Calculated properties

We ran r2SCAN with HSE06 band edges on a H_i center in LiSbF6 (No. 148) and found that its full width at half maximum of the emission band at room temperature for hole capture at charge 0 is 1.01 eV. When a sheet of ZrS2I2 (C2/m) (1 layer) is calculated with r2SCAN+D3(BJ), the cleaving energy is 0.20 J m-2. We ran HSE06 on LaZrCo2SiGe (No. 10) ((1,1) superlattice) and found that its N(E) within ~0.4 eV of EF is 0.416 states/eV per atom. When Y5Se6 (No. 12) is calculated with r2SCAN, the modulus of rigidity (G) is 41 GPa and the Young's modulus is 102 GPa. We ran r2SCAN+rVV10 on C16H15F3N2S (P-1) and found that its Vzz at the S nucleus is 21.1 ×10²¹ V/m², its sulfur electric field gradient (EFG) asymmetry parameter is 0.60, its abs(CQ) for S is 35.3 MHz and its max. NQR freq. (S) is 18.7 MHz. When TiTaMoO6 (No. 163) is calculated with HSE06, the maximum magnitude of the atomic-sphere moment μ(Mo) is 1.79 μB. When pyrochlore Hg2Ni2OF6 is calculated with r2SCAN+U, the Vzz at the O nucleus is 0.006 ×10²¹ V/m² and the oxygen electric field gradient (EFG) asymmetry parameter is 0.00. When Ca2NbO4 (No. 55) is calculated with r2SCANh, the calculated energy gap is 1.63 eV. We ran r2SCAN+U shifted to the HSE06 gap on Li6CoFe(CO3)2(PO4)2 (No. 6) and found that its optical absorption edge at 1 μm⁻¹ (direct transitions only) is 5.55 eV, its calculated absorption onset relative to the band gap is 2.15 eV, its optical absorption edge at 10 μm⁻¹ (direct transitions only) is 6.65 eV, its linear absorption coefficient (direct transitions, 589 nm) is 0.00 per μm and its ideal solar conversion efficiency of a 0.5 micron thick PV cell without phonon-assisted absorption is 0.0 %. When SrPdZn (No. 62) is calculated with r2SCAN, the abs(CQ) for Pd is 82.1 MHz, the max. NQR freq. (Pd) is 22.7 MHz, the Vzz at the Zn nucleus is 2.86 ×10²¹ V/m², the zinc electric field gradient (EFG) asymmetry parameter is 0.33, the abs(CQ) for Zn is 8.45 MHz and the max. NQR freq. (Zn) is 2.48 MHz. When Ti2GaC(11-20) (No. 166) (thickness t = 6.1 Å) is calculated with MS1 (remark: doubtful: it includes the strain energy of another functional's geometry), the surface formation energy is 2.54 J m-2. When a neutral V_Pd center in BaPd (No. 63) (Pd-rich) is calculated with r2SCAN, the formation energy is 1.06 eV. When HfPdPt2 (No. 123) is calculated with r2SCAN, the Bader partial charge averaged over Hf sites is 1.97 e, the Bader partial charge averaged over Pd sites is -0.36 e and the Bader partial charge averaged over Pt sites is -0.80 e. When Sc2Sn3Bi (I41/amd) is calculated with r2SCAN, the worst-axis resistivity scaling figure of merit ρ0 × λ is 39.8 ×10⁻¹⁶ Ω m². We ran r2SCAN with HSE06 band edges on Mg vacancy in MgMoN2 (P63/mmc) (in the growth that favours it most) and found that its E_form at the VBM (q = 0) is 1.04 eV, its E_form at the VBM (q = -1) is 1.06 eV and its E_form at the VBM (q = -2) is 1.17 eV. We ran rVV10 on 2H-WSe2 (biaxially strained by +1.5% in the (0001) plane) and found that its lowest ω_opt(Γ) (< 0 if imaginary) is 20.80 1/cm, its directionally averaged lattice thermal conductivity κL at room temperature is 28.44 W m⁻¹ K⁻¹, its lattice thermal conductivity perpendicular to the c axis at room temperature is 41.30 W m⁻¹ K⁻¹, its c-axis κ_lat at room temperature is 2.722 W m⁻¹ K⁻¹ and its mean phonon thermal conductivity κph at room temperature, excluding phonon-isotope scattering is 30.20 W m⁻¹ K⁻¹. In the lab, unstrained WSe2 (P63/mmc) shows a thermal conductivity of 2 W/(m K) (along c, bulk), a thermal conductivity of 40 W/(m K) (in the basal plane, 295 K, time-domain thermoreflectance) and a thermal conductivity of 2.45 W/(m K) (along c, 295 K, time-domain thermoreflectance). When Tl5YTe4 (No. 12) is calculated with r2SCAN+rVV10, the n(Tl 6s) per atom summed over filled states is 1.8, the mean energy of the filled thallium 6s states measured from the valence band edge is -5.34 eV, the n(Tl 6p) per atom summed over filled states is 1.2, the n(Y 4d) per atom summed over filled states is 1.8, the n(Te 5s) per atom summed over filled states is 1.7 and the mean energy of the filled tellurium 5s states measured from the valence band edge is -10.73 eV. We ran optB88-vdW on LaCdIn5 (P4/mmm) and found that its calculated energy gap is 0.00 eV. When Ag2Mg2TeO6 (No. 12) is calculated with HSE06, the ε_inf is 3.41, the n is 1.85, the optical anisotropy Δn is 0.069, the sub-gap reflectivity R is 0.088 and the electronic dipole polarizability is 16.1 Å³ per formula unit. When Fm-3m HoAs(100) on Cmcm BaCu4S3(010) is calculated with r2SCAN+rVV10 (remark: this method failed a lab check: work of separation), the ideal work of separation (W_sep) is 0.81 J m-2. When Ta2WCu (No. 225) is calculated with HSE06, the V/N is 16.2 Å^3/atom. We ran r2SCAN on Fe15ZnAl4 (P4/mmm) and found that its mean Fe Bader volume is 13.3 Å3, its mean Zn Bader volume is 12.2 Å3 and its mean Al Bader volume is 7.6 Å3. We ran r2SCAN on Cs3ReH8 (I-42m) and found that its hole effective mass in the ab plane is 12 m₀ and its mh* along c is 7.8 m₀. We ran r2SCAN on skutterudite NiSb3 and found that its small-sphere absorption in water over the 400–700 nm range is 12 μm²/μm³ and its small-sphere absorption in water over the 700–1350 nm range is 3.7 μm²/μm³.